First-principles data

Compound & Space group & System & Method & Volume [Å³ per atom] & lab value \\
\hline
Nb2AgRuIr2Cu2 & Pmmm & 1 + 1 superlattice & PBEsol & 14.4 & - \\
C18H18CoN4O6 & P-1 & - & r2SCAN+rVV10 & 9.3 & volume 9.68 Å³/atom (150 K, diffraction) \\